First-principles data

half-Heusler YbPtSb by GGA-PBEsol -> mean atomic volume 23.1 Å3/atom
Sr3ZnTa2O9 (space group P-3m1) by HSE -> mean atomic volume 13.0 Å3/atom
Ba8NiNb7O28 (space group Cm) by r²SCAN -> mean atomic volume 20.2 Å3/atom
Ti3WN2 (space group Imma) by MACE-MPA-0 (machine-learned potential) -> mean atomic volume 12.3 Å3/atom
tetragonal LaNbO4, -3% [001] uniaxial strain by PET-OMat-S (machine-learned potential) -> mean atomic volume 14.3 Å3/atom [measured: unstrained LaNbO4 (C2/c): volume = 13.95 Å³/atom (diffraction)]
BaC2 (space group C2/c) by PET-MAD-S 1.6 (machine-learned potential) -> mean atomic volume 23.5 Å3/atom
PtLi2Cu4 (space group I4/mmm) by MACE-MPA-0 (machine-learned potential) -> mean atomic volume 14.2 Å3/atom
MgLu2HfO6 (space group R3) by SevenNet-l3i5 (machine-learned potential) -> mean atomic volume 12.6 Å3/atom